DFT results

When KMoO2F3 (space group No. 74) is calculated with r²SCAN, the mean Bader charge on potassium atoms is 0.93 e, the mean Bader charge on molybdenum atoms is 2.91 e, the mean Bader charge on oxygen atoms is -0.85 e and the mean Bader charge on fluorine atoms is -0.71 e.

We ran SevenNet-l3i5 (machine-learned potential) on Ba3Fe2PbO9 (space group No. 164) (remark: not the ground state) and found that its C44 is 51.35 GPa, its Poisson's ratio from the Hill-averaged bulk and shear moduli is 0.294, its longitudinal sound speed in the polycrystalline material is 5.268 km/s, its aggregate shear-wave velocity VS is 2.845 km/s and its Debye temperature (elastic) is 390.6 K.

When a P substitutional on S (P(S)) in 4H-tin(IV) sulfide (2a site, fractional coordinates 0, 0, 0.12, growth limit where the defect forms most readily) is calculated with r²SCAN+rVV10 with HSE06 band edges (remark: further charges may be stable), the energy of formation for net charge +3 with the electron chemical potential at the VBM is -1.71 eV, the energy of formation for net charge +2 with the electron chemical potential at the VBM is -0.41 eV, the energy of formation for net charge +1 with the electron chemical potential at the VBM is 0.76 eV, the energy of formation for net charge 0 with the electron chemical potential at the VBM is 1.85 eV and the energy of formation for net charge -1 with the electron chemical potential at the VBM is 3.05 eV.

We ran r²SCAN on PdAgZn4 (space group No. 65) and found that its Pd 4d partial density of states at the Fermi level per eV per Pd atom is 0.15, its Ag 4d partial density of states at the Fermi level per eV per Ag atom is 0.032 and its Zn 3d partial density of states at the Fermi level per eV per Zn atom is 0.005.

When ErIrSn(0001) surface (space group No. 189) (outermost layer Er3Ir, subsurface Ir2Sn3 and, on the other side, outermost layer Ir2Sn3, subsurface Er3Ir) is calculated with r²SCAN, the avg. surface energy γs is 1.60 J/m² and the average of the principal surface stresses (mean of both faces, tension positive) is 0.7 N/m.

When Ca4Ti4O11 (space group No. 1) is calculated with PBEsol+DMFT at 600 K, paramagnetic, the mass enhancement m*/m from DFT+DMFT is 1.61, the DMFT Sommerfeld coefficient per mole of formula units is 24.5 mJ/(mol K²), the instantaneous local moment (DFT+DMFT) is 1.359 Bohr magnetons, the long-time local moment from DMFT is 0.42 Bohr magnetons and the paramagnetic DMFT band gap is 0.0 eV.

When Ti on V's site in V2O3(SeO3)2 (space group P21/c) (site 4e at 0.39 0.13 0.63) is calculated with r²SCAN+rVV10 with HSE06 band edges, the luminescence band width at 300 K for capture of an electron by the defect with charge 0 is 0.63 eV.

When LuPt5Si (space group No. 123) is calculated with r²SCAN, the bulk modulus B0 is 213 GPa.

We ran PET-OMat-S (machine-learned potential) on MgCr2O5 (space group Cmcm) (remark: doubtful: it relaxed to a cell whose proportions differ from the given one's by over 8%) and found that its softest optical mode frequency at q = 0 (negative if unstable) is 80.85 1/cm.

We ran r²SCAN+rVV10 on Ba4SiI4 (space group No. 12) and found that its volume per atom is 46.7 Å^3/atom.

We ran r²SCAN with HSE06 band edges on Ho replacing Ag in Ag1 K2 O9 Sb3 (space group Pn-3) (remark: further charges may be stable; 4f levels left out) and found that its double donor level (2+/+) above Ev is 2.71 eV, its double donor level (2+/+) below Ec is 0.21 eV, its donor level (+/0) above Ev is 2.86 eV and its donor level (+/0) below Ec is 0.05 eV.

We ran HSE06 on K2NpO2Cl4 (space group No. 12) and found that its computed bandgap energy is 3.24 eV.

We ran r²SCAN+U on tetragonal strontium nickel tungstate and found that its maximum spin moment within an atomic sphere is 1.71 Bohr magnetons. As measured, it has an ordered moment of 1.9 μB (for Ni, give or take 0.2, at 1.5 K, by neutron diffraction, on a powder).

When R-3m PdCoO2(01-12) on I4/mmm Pt2Si(112) is calculated with r²SCAN+rVV10, the W_sep is 1.89 J/m², the shortest film–substrate distance is 1.73 Å and the Φ(PdCoO2) − Φ(Pt2Si) is -0.262 eV.

We ran r²SCAN on dititanium carbide (space group No. 227) and found that its density of states within about 0.4 eV of the Fermi energy is 0.495 states/eV per atom.

When BaSrFe4O8 (space group No. 162) is calculated with PBEsol+U, the electronic contribution to the dielectric constant is 4.71, the phonon contribution to the static permittivity is 19.4, the refractive index is 2.17, the linear birefringence is 0.186, the reflectance R (hν < Eg) is 0.136 and the αel is 27.0 Å³ per formula unit.